Computed values

- Ba2EuV2O8 (R-3m): r2SCAN shifted to the HSE06 gap long-wavelength index of refraction 2.07, clamped-ion dielectric permittivity ε(∞) 4.28, refractive index n (λ = 589 nm) 2.46, long-wavelength Δn 0.065, birefringence value (Δn) at λ = 589 nm 0.256, lowest photon energy with direct absorption coefficient α_dir ≥ 1 μm⁻¹ 1.92 eV
- trigonal ordered Mg₀.₅Zn₀.₅Se (P3m1), free carriers (electrons): HSE06+SOC thermopower S with 1e+18 carriers/cm³ at 900 K -392 μV/K, thermopower S with 1e+19 carriers/cm³ at 900 K -207 μV/K, thermopower S with 1e+20 carriers/cm³ at 900 K -109 μV/K
- Li3Y3W2O12 (Ia-3d): HSE06 mean atomic volume 11.3 A^3/atom
- triclinic PaPu₂O₈ (P1): r2SCAN mean atomic volume 16.1 A^3/atom
- LaₓSc₁₋ₓVO₄ (x = 0.5) (I4₁/amd), random substitutional alloy: r2SCAN mixing enthalpy 38.2 meV atom⁻¹, ΔH_mix/[x(1 − x)] 0.918 eV per shared site, calculated density 4.25 g/cm³, relative volume of mixing ΔV_mix/V_Vegard 0.7 %
- InGa3N4 (Cm), N on Ga's site, site 2a at 0.5 0 0.5, in equilibrium with the phases into which the crystal would decompose: r2SCAN with HSE06 band edges (remark: further charges may be stable) E_form (EF at midgap) 5.91 eV
- monoclinic Sr₆CoRu₂O₁₂ (C2/m): r2SCAN+U average phonon frequency of the Sr atoms 134 cm⁻¹, average phonon frequency of the Co atoms 233 cm⁻¹, average phonon frequency of the Ru atoms 273 cm⁻¹, average phonon frequency of the O atoms 380 cm⁻¹
- cubic LaYPtAg (F-43m): r2SCAN mean atomic volume 24.1 A^3/atom
- orthorhombic tin(II) selenide (Pnma), r2SCAN+rVV10 optimized structure: an optimally tuned hybrid with spin-orbit coupling theoretical minimum direct band gap 1.33 eV; vs lab value: smallest direct gap 1.07 eV (orthorhombic (GeS-type, Pnma), single crystal, 20 K, photoreflectance)
- orthorhombic Na₂In (C222₁): r2SCAN mean atomic volume 29.3 A^3/atom
- orthorhombic Li₂MnGeO₄ (Pmn2₁): r2SCAN+U Mn quadrupolar coupling magnitude 25.9 MHz, position of the highest-frequency peak in the manganese NQR spectrum 7.50 MHz, Vzz at the Ge nucleus 0.73 ×10²¹ V/m², asymmetry parameter of the electric field gradient at Ge 0.79, Ge quadrupolar coupling magnitude 3.44 MHz, position of the highest-frequency peak in the germanium NQR spectrum 0.544 MHz
- rhombohedral ordered AlAs₀.₇₅Sb₀.₂₅ (R3m), -1% uniaxial deformation along [0001]: GFN1-xTB (tight binding) mean atomic volume 22.5 A^3/atom
- Na3MnCr3S8 (R-3m): r2SCAN theoretical minimum direct band gap 0.80 eV
- orthorhombic Zr₃Co₃Zn (Cmcm): r2SCAN E_f -0.23 eV atom⁻¹
- trigonal InNi₈CuSn₂ (P3m1): PBEsol mean density of states in a window of roughly ±0.4 eV centred on EF 0.865 states/eV per atom
- tetragonal Cs₂HgSiTe₄ (I-42m): r2SCAN+rVV10 calculated density 5.56 g/cm³, energy relative to competing phases 6 meV atom⁻¹, cohesive energy Ec 2.82 eV atom⁻¹
- orthorhombic Ho₅Pd₂In₄ (Pbam): r2SCAN (remark: metallic, and in good metals electrons carry most of the heat) Pugh's ductility index (B/G) 1.93, P-wave velocity VP 3.66 km s⁻¹, S-wave velocity VS 2.02 km s⁻¹, average sound velocity 2.25 km s⁻¹, characteristic Debye temperature Θ 233 K, minimum lattice thermal conductivity κ_min 0.52 W/m-K
- hexagonal BaMnO₃ (barium manganese trioxide) (P6₃mc), after r2SCAN+U structural relaxation: r2SCAN+U with independent particles and r2SCAN+U's gap, at long wavelengths refr. index 2.30, birefringence magnitude 0.286
- α-MgH2 (P42/mnm): revPBE+D3 E_f -0.20 eV atom⁻¹; vs lab value: formation enthalpy -74.5 kJ/mol (rutile type, 298 K)
- hexagonal TiRhPd (P6₃/mmc): r2SCAN volume-normalized absorption cross section of a small nanosphere in water (400–700 nm) 7.9 μm²/μm³, volume-normalized absorption cross section of a small nanosphere in water (700–1350 nm) 3.1 μm²/μm³
- tetragonal Y₄HfN₅(1 1 0) slab (I4), top layer Y, then N: r2SCAN surface energy per unit area 1.86 J/m²
- orthorhombic silicon diphosphide (Pbam), hole transport: HSE06+SOC thermopower S with 1e+18 carriers/cm³ at 300 K 551 μV/K, thermopower S with 1e+19 carriers/cm³ at 300 K 355 μV/K, thermopower S with 1e+20 carriers/cm³ at 300 K 172 μV/K, thermopower S with 1e+21 carriers/cm³ at 300 K 43 μV/K
- Cd2Sn2Sb3P (C2), at 300 K: r2SCAN+rVV10 ω at 50% κph accumulation 24 cm⁻¹, ω at 90% κph accumulation 68 cm⁻¹
- CaY2Au (Cmcm): r2SCAN Fermi-level density of states g(EF) in the presence of SOC 0.79 per eV per atom
- orthorhombic ordered TiI₀.₅Cl₂.₅ (Amm2): r2SCAN+U+rVV10 shifted to the HSE06 gap long-wavelength index of refraction 2.01, clamped-ion dielectric permittivity ε(∞) 4.05, refractive index n (λ = 589 nm) 2.12, long-wavelength Δn 0.233, birefringence value (Δn) at λ = 589 nm 0.304, lowest photon energy with direct absorption coefficient α_dir ≥ 1 μm⁻¹ 2.54 eV
- half-Heusler TbPtSb, nitrogen substitutional on antimony: r2SCAN with HSE06 band edges zero-phonon line energy E_ZPL for capture of an electron by the defect with charge 0 0.58 eV, E_rel (e⁻ capture at q = 0) 0.08 eV, Eem (radiative e⁻ capture, initial charge 0) 0.50 eV, FWHM at 300 K of the luminescence from electron capture by a centre of charge 0 0.15 eV
- V₃Pd/InGaAs₂(001) contact: r2SCAN interface energy 0.43 J/m²
- rhombohedral CdInSbS (R3m), hole transport: HSE06+SOC thermopower S with 1e+18 carriers/cm³ at 300 K 143 μV/K, thermopower S with 1e+19 carriers/cm³ at 300 K 161 μV/K, thermopower S with 1e+20 carriers/cm³ at 300 K 49 μV/K
- orthorhombic Mo₅CoPd₃Pt (Pmm2): HSE06 theoretical bandgap 0.00 eV
- trigonal RbLiMn₂I₈ (P-3): r2SCAN+U+rVV10 asymmetry parameter of the electric field gradient at Mn 0.00, Mn quadrupolar coupling magnitude 0.606 MHz, position of the highest-frequency peak in the manganese NQR spectrum 0.182 MHz
- monoclinic Ba₄RhI₅ (C2/m): r2SCAN+rVV10 mean Bader atomic volume of barium 29.3 Å³, mean Bader atomic volume of rhodium 42.1 Å³, mean Bader atomic volume of iodine 56.8 Å³
- glassy Zr₅₃Cu₂₀Ni₁₆Ta₁₁: r2SCAN (remark: a learned potential made the glass; this method failed its lab check) sum of electronic and vibrational thermal conductivities at 300 K 5.24 W/m-K, electronic thermal conductivity at 300 K 4.66 W/m-K, phononic thermal conductivity kph at 300 K 0.57 W/m-K